crystal	symmetry	system	method	result	observed
orthorhombic MgInAl2Si2	Pmn21	substitutional Sb impurity at the Si site (next to 4 Al, 2 In and 3 Mg), site fraction 1/8	DFT-LDA	lattice parameter along the a axis 4.016 Å; unit-cell edge length b 7.439 Å; cell length c 7.620 Å; mean distance between the dopant and its 9 nearest neighbours 2.970 Å; volume change per atom 3.875 %	-
orthorhombic Ru2RhCo	Pmm2	+1% (001) biaxial strain	GGA-PBEsol	lattice parameter along the a axis 2.692 Å; unit-cell edge length b 4.205 Å; cell length c 4.539 Å; ρ 11.76 g/cm3; average nearest-neighbor distance 2.585 Å; distance from cobalt to the closest atom in its first coordination shell 2.571 Å	-
CuAu-ordered InGaP2	P-4m2	-	GGA-PBEsol	lattice parameter along the a axis 3.987 Å; cell length c 5.684 Å	-
orthorhombic Pb2ZrSnO6	Amm2	-	r²SCAN	lattice parameter along the a axis 8.205 Å; unit-cell edge length b 5.858 Å; cell length c 5.937 Å; ρ 8.384 g/cm3; average nearest-neighbor distance 2.105 Å; distance from oxygen to the closest atom in its first coordination shell 2.017 Å	-
tetragonal lithium indium oxide	-	-	GGA-PBEsol	lattice parameter along the a axis 4.339 Å; cell length c 9.269 Å; ρ 5.852 g/cm3; average nearest-neighbor distance 2.174 Å	a = 4.312, c = 9.342 Å (single crystal, diffraction)
hexagonal CsW3O9	P6/mmm	under 5 GPa pressure	GGA-PBEsol	lattice parameter along the a axis 7.354 Å; cell length c 3.800 Å; ρ 7.729 g/cm3; average nearest-neighbor distance 2.009 Å; distance from cesium to the closest atom in its first coordination shell 3.285 Å; longest Cs–X distance (X = first-shell neighbor) 4.139 Å	-
cesium silver antimony chloride double perovskite	-	+3.6% (111) biaxial strain	r²SCAN	lattice parameter along the a axis 10.83 Å; ρ 3.719 g/cm3; average nearest-neighbor distance 2.888 Å; distance from silver to the closest atom in its first coordination shell 2.747 Å; longest Ag–X distance (X = first-shell neighbor) 2.747 Å; perpendicular strain ε_⊥ along the (111) normal -3.661 %	unstrained Cs2AgSbCl6 (Fm-3m): a = 10.713 Å (powder X-ray diffraction)
rhombohedral Ti4NbN5	R-3m	-	DFT-LDA	lattice parameter along the a axis 2.973 Å; cell length c 36.68 Å; ρ 6.289 g/cm3; average nearest-neighbor distance 2.096 Å; distance from titanium to the closest atom in its first coordination shell 2.080 Å; longest Ti–X distance (X = first-shell neighbor) 2.098 Å	-